{"compound": "Ge5S3Se2", "space_group": "R-3m", "method": "PET-MAD-S 1.6 (machine-learned potential)", "K0 [GPa]": 57}
{"compound": "Ni5Ru2Ge2Si2", "space_group": "P3m1, trigonal", "system": "substitutional Pt impurity at the Ni site (Pt_Ni) (next to 1 Ge, 3 Ni, 6 Ru and 4 Si), 1-in-15 replacement", "method": "r2SCAN", "lattice constant a [angstrom]": 3.962, "length of lattice vector c [angstrom]": 10.15, "mean distance between the dopant and its 14 nearest neighbours [angstrom]": 2.689, "relative change in mean atomic volume [%]": 1.418}
{"compound": "Au2PtSc8", "space_group": "C2/m, monoclinic", "method": "r2SCAN", "net magnetization [μ_B/atom]": 0.00}
{"compound": "MgBiCsI6", "space_group": "P312, trigonal", "method": "r2SCAN+rVV10", "me* in the ab plane [m₀]": 1.5, "electron effective mass along the c axis [m₀]": 1.6}
{"compound": "SnHgS", "space_group": "Cmcm, orthorhombic", "system": "P = 1.5 GPa", "method": "HSE06", "DOS near EF (about ±0.2 eV) [states/eV per atom]": 0.077}
{"compound": "Sr2Ca3As4", "space_group": "P21/c", "method": "r2SCAN+rVV10", "electric field gradient (EFG) Vzz at strontium nuclei [×10²¹ V/m²]": -5.99, "ηQ(Sr)": 0.73, "magnitude of the Sr quadrupole coupling constant [MHz]": 44.2, "highest-frequency Sr NQR line [MHz]": 7.03}
{"compound": "MoSr3NaO6", "space_group": "C2/c, monoclinic", "method": "r2SCAN+U", "site-averaged Mo spin moment (incl. induced contributions) [μ_B]": 1}
{"compound": "GdKGeS4", "space_group": "P2_1, monoclinic", "method": "r2SCAN+rVV10", "second-order elastic constant C44 [GPa]": 10.0, "second-order elastic constant C55 [GPa]": 15.2, "second-order elastic constant C66 [GPa]": 17.5, "second-order elastic constant C15 [GPa]": -9.6, "second-order elastic constant C25 [GPa]": 0.2, "second-order elastic constant C35 [GPa]": 0.6}
{"compound": "RhSrO6Br", "space_group": "P312, trigonal", "method": "r2SCAN", "atomic volume [A^3/atom]": 13.5}
{"compound": "calcite-type VBO3", "space_group": "R-3c, rhombohedral", "method": "r2SCAN0", "lattice constant a [angstrom]": 4.600, "length of lattice vector c [angstrom]": 14.476, "expt.": "a = 4.573, c = 14.32 Å (diffraction)"}
{"compound": "KNaPrTaO5", "space_group": "P4/nmm", "method": "r2SCAN", "most intense Raman peak [cm-1]": 121, "average electronic dielectric constant": 3.27}
{"compound": "Bi2ZnK4", "space_group": "C222_1, orthorhombic", "method": "r2SCAN+rVV10", "calculated min. direct gap [eV]": 0.89, "calculated E_gap with SO coupling [eV]": 0.53}
{"compound": "AgLaCa2F8", "space_group": "I4/mmm, tetragonal", "method": "HSE06+BSE", "remark": "doubtful", "binding energy Eb of the lowest-energy direct exciton [eV]": 2.182, "n at 589 nm including e–h interaction": 1.575}
{"compound": "CHO", "space_group": "P-1, triclinic", "method": "r2SCAN+rVV10", "mean atoms-in-molecules (AIM) charge on C [e]": 0.68, "mean atoms-in-molecules (AIM) charge on H [e]": 0.55, "mean atoms-in-molecules (AIM) charge on O [e]": -1.24}
{"compound": "ZnZr2Ge2", "space_group": "C2/m, monoclinic", "method": "r2SCAN", "number of electrons in occupied 4d states per Zr atom": 3.3, "normalized first moment of the occupied Zr 4d projected density of states about EF [eV]": -2.34, "number of electrons in occupied 3d states per Zn atom": 9.9, "normalized first moment of the occupied Zn 3d projected density of states about EF [eV]": -8.17, "number of electrons in occupied 4s states per Ge atom": 1.4, "normalized first moment of the occupied Ge 4s projected density of states about EF [eV]": -9.60}
{"compound": "Zr3Ba4O10", "space_group": "I4/mmm, tetragonal", "system": "substitutional Cl impurity at the O site (Cl_O), Wyckoff position 4e at (0, 0, 0.21)", "method": "r2SCAN with HSE06 band edges", "remark": "further charges may be stable", "ε(0/+1) − Ev [eV]": 4.68, "donor ionization energy (0/+1) [eV]": 0.00}